At the r2SCAN+rVV10 level, PdBr in R-3m shows an energy above hull of 33 meV/atom, a cohesive energy of 3.23 eV/atom, a states at Fermi level of 0.43 per eV per atom, an unenhanced Sommerfeld coefficient of 2.04 mJ/(mol K²) and a density of 7.06 g/cm³.
At the r2SCAN+rVV10 level, Ba6Pt2AsI3 in C2/m shows an energy above hull of 36 meV/atom, a cohesive energy of 4.17 eV/atom, a states at Fermi level of 0.67 per eV per atom, an unenhanced Sommerfeld coefficient of 19.0 mJ/(mol K²), a density of 5.90 g/cm³ and a formation energy with spin-orbit coupling of -1.394 eV/atom.
According to r2SCAN+rVV10, AgBi2 in C2/m has an energy above hull of 132 meV/atom, a cohesive energy of 2.62 eV/atom, a states at Fermi level of 0.41 per eV per atom, an unenhanced Sommerfeld coefficient of 2.88 mJ/(mol K²), a density of 10.71 g/cm³ and a formation energy with spin-orbit coupling of 0.139 eV/atom.
At the r²SCAN level, Y2Fe2Rh2IrB4 in Fmmm shows an energy above hull of 60 meV/atom, a cohesive energy of 6.09 eV/atom, a states at Fermi level of 0.36 per eV per atom, an unenhanced Sommerfeld coefficient of 9.2 mJ/(mol K²), a density of 8.32 g/cm³ and a formation energy with spin-orbit coupling of -0.601 eV/atom.
At the r²SCAN level, Nb2Co2Au in P4/mbm shows an energy above hull of 12 meV/atom, a cohesive energy of 5.26 eV/atom, a states at Fermi level of 0.60 per eV per atom, an unenhanced Sommerfeld coefficient of 7.10 mJ/(mol K²), a density of 11.27 g/cm³ and a formation energy with spin-orbit coupling of -0.131 eV/atom.
According to r²SCAN, Zr2PtN in Cmcm has an energy above hull of 115 meV/atom, a cohesive energy of 6.93 eV/atom, a states at Fermi level of 0.70 per eV per atom, an unenhanced Sommerfeld coefficient of 6.60 mJ/(mol K²), a density of 10.51 g/cm³ and a formation energy with spin-orbit coupling of -1.458 eV/atom.
According to r²SCAN, Ca2Rh3Al9 in Cmcm has an energy above hull of 9 meV/atom, a cohesive energy of 4.53 eV/atom, a states at Fermi level of 0.35 per eV per atom, an unenhanced Sommerfeld coefficient of 11.6 mJ/(mol K²) and a density of 4.45 g/cm³.
According to r²SCAN, SrMg2GaSi in I4mm has an energy above hull of 0.0 meV/atom, a cohesive energy of 2.95 eV/atom, a states at Fermi level of 0.25 per eV per atom, an unenhanced Sommerfeld coefficient of 3.00 mJ/(mol K²) and a density of 3.35 g/cm³.
According to r²SCAN, Ca2Pd3PtGe4 in P-4m2 has an energy above hull of 35 meV/atom, a cohesive energy of 4.49 eV/atom, a states at Fermi level of 0.44 per eV per atom, an unenhanced Sommerfeld coefficient of 10.4 mJ/(mol K²), a density of 7.83 g/cm³ and a formation energy with spin-orbit coupling of -0.719 eV/atom.
At the r²SCAN level, Ir2TiSi in Cmcm shows an energy above hull of 65 meV/atom, a cohesive energy of 6.78 eV/atom, a states at Fermi level of 0.33 per eV per atom, an unenhanced Sommerfeld coefficient of 3.12 mJ/(mol K²), a density of 13.49 g/cm³ and a formation energy with spin-orbit coupling of -0.863 eV/atom.
According to r²SCAN, Sc4Ir3Zn in I4/mmm has an energy above hull of 15 meV/atom, a cohesive energy of 5.82 eV/atom, a states at Fermi level of 0.39 per eV per atom, an unenhanced Sommerfeld coefficient of 7.36 mJ/(mol K²), a density of 10.08 g/cm³ and a formation energy with spin-orbit coupling of -0.942 eV/atom.
According to r²SCAN, Ta2Ni7 in C2/m has an energy above hull of 17 meV/atom, a cohesive energy of 5.67 eV/atom, a states at Fermi level of 0.61 per eV per atom, an unenhanced Sommerfeld coefficient of 12.87 mJ/(mol K²), a density of 12.08 g/cm³ and a formation energy with spin-orbit coupling of -0.287 eV/atom.
At the r²SCAN level, Sc2Pd3In5 in Cmc21 shows an energy above hull of 60 meV/atom, a cohesive energy of 3.84 eV/atom, a states at Fermi level of 0.49 per eV per atom, an unenhanced Sommerfeld coefficient of 11.5 mJ/(mol K²) and a density of 8.01 g/cm³.
According to r²SCAN, Ba3LaRh2O9 in P-3m1 has an energy above hull of 8 meV/atom, a cohesive energy of 5.36 eV/atom, a states at Fermi level of 0.33 per eV per atom, an unenhanced Sommerfeld coefficient of 11.7 mJ/(mol K²) and a density of 6.80 g/cm³.
According to r2SCAN+rVV10, Ti2CTe2 in P-3m1 has an energy above hull of 133 meV/atom, a cohesive energy of 5.28 eV/atom, a states at Fermi level of 0.84 per eV per atom, an unenhanced Sommerfeld coefficient of 9.95 mJ/(mol K²), a density of 6.38 g/cm³ and a formation energy with spin-orbit coupling of -0.768 eV/atom.
According to r²SCAN, Ca2Ir2Zn3In in Cm has an energy above hull of 68 meV/atom, a cohesive energy of 3.57 eV/atom, a states at Fermi level of 0.39 per eV per atom, an unenhanced Sommerfeld coefficient of 7.28 mJ/(mol K²), a density of 8.11 g/cm³ and a formation energy with spin-orbit coupling of -0.402 eV/atom.
According to r²SCAN, Ca5Al2Sb in I4/mcm has an energy above hull of 38 meV/atom, a cohesive energy of 3.03 eV/atom, a states at Fermi level of 0.51 per eV per atom, an unenhanced Sommerfeld coefficient of 9.52 mJ/(mol K²), a density of 2.55 g/cm³ and a formation energy with spin-orbit coupling of -0.514 eV/atom.
At the r²SCAN level, MgRh6Ge3P in P-6m2 shows an energy above hull of 26 meV/atom, a cohesive energy of 5.13 eV/atom, a states at Fermi level of 0.38 per eV per atom, an unenhanced Sommerfeld coefficient of 9.8 mJ/(mol K²) and a density of 9.15 g/cm³.
At the r²SCAN level, CoNi4Pt3 in C2/m shows an energy above hull of 55 meV/atom, a cohesive energy of 5.11 eV/atom, a states at Fermi level of 0.71 per eV per atom, an unenhanced Sommerfeld coefficient of 13.44 mJ/(mol K²), a density of 14.31 g/cm³ and a formation energy with spin-orbit coupling of -0.059 eV/atom.
According to r²SCAN, Y3Mg3IrPdCu in P-6 has an energy above hull of 0.0 meV/atom, a cohesive energy of 4.17 eV/atom, a states at Fermi level of 0.73 per eV per atom, an unenhanced Sommerfeld coefficient of 15.57 mJ/(mol K²), a density of 6.14 g/cm³ and a formation energy with spin-orbit coupling of -0.546 eV/atom.
At the r2SCAN+rVV10 level, Ce2AsTe3 in P-4m2 shows an energy above hull of 2 meV/atom, a cohesive energy of 4.68 eV/atom, a states at Fermi level of 0.31 per eV per atom, an unenhanced Sommerfeld coefficient of 4.38 mJ/(mol K²), a density of 7.09 g/cm³ and a formation energy with spin-orbit coupling of -1.459 eV/atom.
At the r²SCAN level, TmBe13 in Fm-3c shows an energy above hull of 0.0 meV/atom, a states at Fermi level of 0.17 per eV per atom, an unenhanced Sommerfeld coefficient of 5.7 mJ/(mol K²) and a density of 3.65 g/cm³. Experiment gives it a density of 3.589 g/cm³ (X-ray density).
At the r²SCAN level, Mg6MnPt5 in Immm shows an energy above hull of 33 meV/atom, a cohesive energy of 4.27 eV/atom, a states at Fermi level of 0.24 per eV per atom, an unenhanced Sommerfeld coefficient of 6.7 mJ/(mol K²), a density of 10.3 g/cm³ and a formation energy with spin-orbit coupling of -0.747 eV/atom.
At the r²SCAN level, YMoRu in Imma shows an energy above hull of 78 meV/atom, a cohesive energy of 5.50 eV/atom, a states at Fermi level of 0.87 per eV per atom, an unenhanced Sommerfeld coefficient of 6.15 mJ/(mol K²) and a density of 8.49 g/cm³.
According to r²SCAN, Rh2TaGe in I4/mmm has an energy above hull of 70 meV/atom, a cohesive energy of 6.23 eV/atom, a states at Fermi level of 0.52 per eV per atom, an unenhanced Sommerfeld coefficient of 4.88 mJ/(mol K²), a density of 12.97 g/cm³ and a formation energy with spin-orbit coupling of -0.545 eV/atom.
At the r²SCAN level, Y2Pt6Si in C2/m shows an energy above hull of 29 meV/atom, a cohesive energy of 6.37 eV/atom, a states at Fermi level of 0.34 per eV per atom, an unenhanced Sommerfeld coefficient of 7.20 mJ/(mol K²), a density of 14.38 g/cm³ and a formation energy with spin-orbit coupling of -1.107 eV/atom.
According to r²SCAN, Rh2ZnGa in Fm-3m has an energy above hull of 0.0 meV/atom, a cohesive energy of 4.47 eV/atom, a states at Fermi level of 0.27 per eV per atom, an unenhanced Sommerfeld coefficient of 2.52 mJ/(mol K²) and a density of 10.61 g/cm³.
According to r²SCAN, Ca2MgRh3 in P63/mmc has an energy above hull of 5 meV/atom, a cohesive energy of 4.13 eV/atom, a states at Fermi level of 0.51 per eV per atom, an unenhanced Sommerfeld coefficient of 7.26 mJ/(mol K²) and a density of 6.18 g/cm³.
At the r²SCAN level, LaGe in Cmcm shows an energy above hull of 0.0 meV/atom, a cohesive energy of 4.85 eV/atom, a states at Fermi level of 0.63 per eV per atom, an unenhanced Sommerfeld coefficient of 2.96 mJ/(mol K²) and a density of 6.52 g/cm³. As measured, LaGe (Pnma) has a Sommerfeld coefficient of 5 mJ/(mol K²) (from the heat capacity, on a single crystal).
At the r²SCAN level, Y2InSi2 in Pbam shows an energy above hull of 12 meV/atom, a cohesive energy of 4.74 eV/atom, a states at Fermi level of 0.30 per eV per atom, an unenhanced Sommerfeld coefficient of 3.60 mJ/(mol K²) and a density of 5.26 g/cm³.
At the r²SCAN level, Y5Co2Au in I4/mcm shows an energy above hull of 36 meV/atom, a cohesive energy of 4.47 eV/atom, a states at Fermi level of 0.83 per eV per atom, an unenhanced Sommerfeld coefficient of 15.60 mJ/(mol K²), a density of 6.60 g/cm³ and a formation energy with spin-orbit coupling of -0.304 eV/atom.
At the r²SCAN level, Mg3Ni8In in R3m shows an energy above hull of 20 meV/atom, a cohesive energy of 3.87 eV/atom, a states at Fermi level of 0.87 per eV per atom, an unenhanced Sommerfeld coefficient of 24.6 mJ/(mol K²) and a density of 7.01 g/cm³.